Within DFT (r2SCAN), BaZn₁₃ [Fm-3c] (remark: metallic, and in good metals electrons carry most of the heat) is found to have a K/G of 1.40, a longitudinal sound velocity of 4.71 km/s, a shear sound velocity of 2.85 km/s, a Debye sound velocity vD of 3.15 km/s, a Debye temp. of 370 K and a minimal lattice thermal conductivity (k_min) of 0.90 W/(m·K). Within hybrid DFT (HSE06), BIn₃P₂Sb₂ [Pmm2] is found to have a theoretical energy band gap of 0.0 eV. Nb substituting for Sc in ScNi2P2 [P-3m1] (1 in 6) was studied in optPBE-vdW, where its electronic density of states near the Fermi level (within about 0.4 eV) equals 0.690 states/eV per atom. Within DFT (r2SCAN), Al₂S₂Se [Imm2] is found to have a me* of 0.40 mₑ. As measured, BiClS (SbSI type, Pnma) has a band gap of 1.89 eV. BiClS [P3m1] was studied in DFT (LDA), where its theoretical energy band gap equals 1.4 eV. Within r2SCAN+U, CrCsO₈S₂ [C2/m] is found to have a theoretical band gap with SOC of 2.94 eV. Within DFT (PBEsol), AsCoFePPd₂ [I2₁2₁2₁] is found to have a V/N of 13 Å³/atom. Within DFT (r2SCAN), CsBa2PuO5 [Immm] is found to have a formation energy per atom of -2.9 eV atom⁻¹. Within hybrid DFT (HSE06), F at the O position (F_O) in amorphous La₄₀O₆₀ (site-averaged, EF at the VBM, chemical potentials referenced to molecular F₂ and O₂) (remark: this method failed its lab check; a learned potential made the glass; the carrier often lies away from the defect) is found to have a defect formation energy E_f in the 0 charge state of 0.02 eV and a defect formation energy E_f in the -1 charge state of 4.28 eV. Measurements on As3Ba (C2/m) find a = 10.162 Å (quoted crystal data, on the paper's own axes). Within DFT (r2SCAN), As₃Ba [C2/m] is found to have an a of 10.22 Å, a b lattice parameter of 7.837 Å, a lattice constant c of 6.100 Å, a theoretical density of 5.360 g/cm3, an average nearest-neighbor distance of 2.661 Å and a conventional-cell β of 113.3 °. Within DFT (r2SCAN), GeIrMnTi [F-43m] is found to have a distance to the convex hull of 134 meV per atom, a cohesive energy of the solid of 5.23 eV atom⁻¹, a theoretical density of 11.48 g/cm3 and an E_form (SOC) of -0.495 eV atom⁻¹. Within HSE06 fit to orders, Monte Carlo, CrOF [Pmmn] (transition: Néel) is found to have a T_N from exchange constants fitted to HSE06 energies of spin configurations of 67 K. B₂Mn₆Si [Immm] was studied in MACE-MPA-0 (machine-learned potential), where its bulk modulus B equals 180 GPa. Experimentally, BiOBr (layered BiOBr, P4/nmm) has a refractive index of 2.2 (nanostructure, at 1550 nm, in the basal plane, spectral ellipsometry). tetragonal BiOBr [P4/nmm] (-3% biaxial strain in the (001) plane) was studied in mTASK, where its photon energy at which the absorption coefficient reaches 10 μm⁻¹ equals 5.077 eV, its reflectance at 589 nm equals 14.88 %, its refractive index at a wavelength of 589 nm equals 2.256, its optical extinction coefficient at a wavelength of 589 nm equals 0.000, its refractive index at a wavelength of 193 nm equals 3.003 and its optical extinction coefficient at a wavelength of 193 nm equals 1.598. Within DFT (r2SCAN), IrO₆Rb₅ [C2/m] is found to have a Curie point temperature of 78 K, a mean-field estimate of the ordering temperature of 105 K, a Weiss constant θ of 105 K and a magnon bandwidth W of 53 meV. Mn2PdAu [Pmmm] was studied in DFT (r2SCAN), where its maximum ρλ over the transport axes equals 19.5 ×10⁻¹⁶ Ω m². Within r2SCAN+rVV10, BiInSn₂ [P4/mmm] is found to have a mean atoms-in-molecules (AIM) basin volume for In of 25.3 Å3, a mean atoms-in-molecules (AIM) basin volume for Sn of 27.8 Å3 and a mean atoms-in-molecules (AIM) basin volume for Bi of 30.8 Å3. Within r2SCAN+U, Eu2GeI6 [P-31m] is found to have a site-averaged Eu spin moment (incl. induced contributions) of 6.96 μB. Within DFT (PBEsol), Ga2SeTe2 [Imm2] (+3% biaxial strain in the (001) plane) (remark: doubtful) is found to have a direction-averaged optical dielectric constant of 10.40 and a directionally averaged long-wavelength refractive index of 3.225. Within r2SCAN+rVV10, CoCsS₃Tm [Cmcm] is found to have a √⟨u_a²⟩ of Co at 298 K of 0.092 Å, an rms vibrational amplitude of Co in the b direction at 298 K of 0.116 Å, a root-mean-square displacement of cobalt along the c axis at 298 K of 0.093 Å, a √⟨u_a²⟩ of S at 298 K of 0.094 Å, an rms vibrational amplitude of S in the b direction at 298 K of 0.105 Å and a root-mean-square displacement of sulfur along the c axis at 298 K of 0.097 Å. AsBaMgSbSr [Cmc2₁] (300 K) was studied in r2SCAN+rVV10, where its lattice thermal conductivity (κl) along [100] equals 2.7 W/(m·K), its κL along b equals 1.4 W/(m·K) and its κph ∥ c equals 2.2 W/(m·K). Within r2SCAN+U, CaCrLaO₆Ti(010) [Pc] is found to have a surface energy of 1.4 J m-2. The neutral Hf self-interstitial (Hfᵢ) in HfS₆TaZr [P312] (27-atom simulation cell, with respect to the elemental phases) was studied in DFT (r2SCAN) (remark: doubtful: it includes the strain energy of another functional's geometry), where its formation enthalpy equals -1.9 eV. Within DFT (r2SCAN), Mg₃Pt₂Zn [Cmmm] is found to have a density of states at the Fermi level of 0.30 per eV per atom.